DFT results

At the SevenNet-0 (machine-learned potential) level, hexagonal FeB2 [P6/mmm] shows a volume of 7 Å3/atom. Measurements on it find a volume of 8.12 Å³/atom (diffraction).

At the PBEsol+SOC level, Mn2HgC [R-3m] shows an average DOS within approximately ±0.2 eV of the Fermi level of 0.535 states/eV per atom, a largest atomic spin magnetic moment of 2.414 μB and a maximum magnitude of the site-projected orbital moment of 0.020 μB.

At the r2SCAN with HSE06 band edges level, a missing Ti atom in rhombohedral BaTiO3 (growth conditions giving the lowest defect formation energy) shows a ΔEf(q = +2) with the Fermi energy at the VBM of 3.08 eV, a ΔEf(q = +1) with the Fermi energy at the VBM of 3.37 eV, a ΔEf(q = -1) with the Fermi energy at the VBM of 5.95 eV, a ΔEf(q = -2) with the Fermi energy at the VBM of 8.04 eV and a ΔEf(q = -4) with the Fermi energy at the VBM of 9.55 eV.

At the r2SCAN level, rhombohedral ordered Li0.5Na0.5PbCl3 [R3] (ordered R3 structure with 12% unlike-atom pairs) shows a crystallographic density Dx of 3.979 g/cm³, a mean NN distance of 2.682 Å, an a of 7.125 Å and a c-axis lattice parameter of 37.42 Å.

According to r2SCAN with spin–orbit coupling, trigonal BaFeCd2H8 [P-3m1] has a valence-band spin splitting of 0.00 meV, a linear-in-k valence-band spin-splitting parameter of 0.00 eV Å, a spin-orbit-induced spin splitting in the conduction band of 0.00 meV and a coefficient α of the linear-in-k spin splitting in the conduction band of 0.00 eV Å.

At the r2SCAN with HSE06 band edges level, a substitutional Mn impurity at the Al site in orthorhombic SrAl2S4 [Fddd] (Wyckoff site 32h, x = 0.08, y = 0.3, z = 0.25, growth conditions giving the lowest defect formation energy) (remark: further charges may be stable) shows a ΔEf(q = -1) with the Fermi energy at the VBM of 2.33 eV, a ΔEf(q = -2) with the Fermi energy at the VBM of 7.69 eV and a ΔEf(q = -3) with the Fermi energy at the VBM of 12.65 eV.

According to r2SCAN, NbMnCoPt [Pmmm] has a d ln μ/d ln V of the magnetic moment μ of 1.70 and a B of 187 GPa.

According to r2SCAN+rVV10, triclinic C16H18Cl2N4 [P-1] has an E above hull of 263 meV per atom, an atomization energy per atom of 4.73 eV atom⁻¹ and a crystallographic density Dx of 1.48 g/cm³.

According to r2SCAN+rVV10 with HSE06 band edges, a Zn antisite on the Se site in orthorhombic ordered Mg0.5Zn0.5Se [Pmc21] (on the 2b lattice site at 0.5, 0.34, 0.87) (remark: further charges may be stable) has a zero-phonon line for electron capture in charge state +2 of 1.61 eV, a reorganisation energy λ for electron capture by a centre of charge +2 of 0.70 eV, a ⟨ħω⟩ (e⁻ capture, initial q = +2) of 17 meV, a lower limit of the Huang-Rhys parameter for electron capture at q = +2 of 41.2, a classical ΔEb for nonradiative electron capture at charge +2 of 0.30 eV and a peak emission energy Eem for electron capture at charge +2 (if radiative) of 0.91 eV.

According to r2SCAN, trigonal TiVGaC [P-3m1] has a volume of 13 Å3/atom.

At the r2SCAN level, rhombohedral Zn6Ga8Sn [R-3] shows a ratio of absorption cross-section to particle volume for a small sphere suspended in water at wavelengths of 400 to 700 nm of 4.0 μm²/μm³ and a ratio of absorption cross-section to particle volume for a small sphere suspended in water at wavelengths of 700 to 1350 nm of 1.2 μm²/μm³.

At the anisotropic Eliashberg theory in PBEsol level, kotulskite (PdTe) shows a Tc (aniso. Eliashberg) of 3.2 K. When it is measured, the superconducting temperature is 3.85 K (NiAs type, depends on preparation and exact stoichiometry).

According to r2SCAN+D3(BJ)-ATM+SOC, the hexagonal La2PtAs2 (10-10) surface [P63/mmc] (7.5 Å thick) has a computed bandgap of 0.0 eV.

At the r2SCAN+rVV10 level, amorphous La40Ta35Al25 oxide (remark: a learned potential made the glass; this method failed its lab check; its conductivities tend to be low) shows an Allen-Feldman thermal conductivity at 300 K of 0.721 W m-1 K-1 and a thermal diffusivity at 300 K of 0.318 mm²/s.

At the r2SCAN level, monoclinic ScPd4Sn [C2/m] shows an elastic tensor component C11 of 200 GPa, an elastic tensor component C12 of 137 GPa, an elastic tensor component C13 of 106 GPa, an elastic tensor component C22 of 177 GPa, an elastic tensor component C23 of 148 GPa and an elastic tensor component C33 of 178 GPa.

At the HSE06 level, monoclinic HfTi2PtSe8 [P2/m] (shear strain of +3.6% between the [100] and [010] directions) (remark: doubtful) shows a computed smallest direct gap of 0.378 eV.

At the r2SCAN level, the Sr-C pair (Sr_Zr–C_O) in baddeleyite (ZrO2) shows a binding energy Eb (C_O (q = +2) + Sr_Zr (q = -2) -> (C_O–Sr_Zr) (q = 0), isolated defects minus complex) of 1.35 eV, a binding energy Eb (C_O (q = +1) + Sr_Zr (q = -2) -> (C_O–Sr_Zr) (q = -1), isolated defects minus complex) of 0.93 eV, a binding energy Eb (C_O (q = 0) + Sr_Zr (q = -2) -> (C_O–Sr_Zr) (q = -2), isolated defects minus complex) of 0.55 eV and a binding energy Eb (C_O (q = -2) + Sr_Zr (q = -2) -> (C_O–Sr_Zr) (q = -4), isolated defects minus complex) of -1.43 eV.

At the r2SCAN level, tetragonal RbBaAs [P4/nmm] shows a crystallographic density Dx of 3.750 g/cm³, a mean NN distance of 3.447 Å, an a of 5.703 Å, a c-axis lattice parameter of 8.108 Å and a mean distance between the arsenic site and the 8 closest atoms of 3.508 Å.

At the AMSET without the carriers' screening of phonons (r2SCAN's bands fitted to HSE06's, with spin-orbit coupling) level, orthorhombic GaAl2N3 [Cmc21] (temperature: 600, bands: hse06, carriers: holes, doping: 19) shows an AMSET-predicted Seebeck coefficient α at nh = 10¹⁹ cm⁻³ and T = 600 K of 456 uV/K, a p-type PF_max (AMSET, 600 K) of 9.4 μW/(cm K²), a p-type PF_max (AMSET, best axis, 600 K) of 9.8 μW/(cm K²), an AMSET p-type PF_best/PF_worst at 600 K and the optimal doping for the best axis of 1.0 and a p-type zT_max at 600 K for an assumed κ_lat of 0.38.

At the r2SCAN level, trigonal SrLaPd2P2 [P-3m1] shows an occupied P 3p band center relative to the Fermi level of -2.89 eV.

At the r2SCAN level, tetragonal BaCoAl4Si2 [P4/mmm] shows an unscreened Drude ħω_p of 3.38 eV, a minimum unscreened plasma energy over polarizations of 3.23 eV, a position of the lowest plasmon resonance of 14.16 eV, a fraction of incident sunlight absorbed by an opaque specimen of 46 %, a luminous transmittance of a 10 nm thick film of 21 % and a hyperbolic window width of 0.00 eV.

At the r2SCAN level, tetragonal BaCuAl3 [I4mm] shows a phonon contribution to the basal-plane electrical resistivity at 300 K of 20.26 μΩ cm, a phonon resistivity ρph parallel to c at T = 300 K of 31.60 μΩ cm, a λe-ph of 0.495 and an electron mean free path at 300 K of 6.569 nm.

At the r2SCAN level, the tetragonal ZrCuH (1 0 2) surface [P4/nmm] shows a surface energy σ of 1.9 J m-2.

At the r2SCAN with spin–orbit coupling level, monoclinic C14H12Ag2N2O4 [C2/c] shows a r2SCAN gap with SOC of 2.11 eV.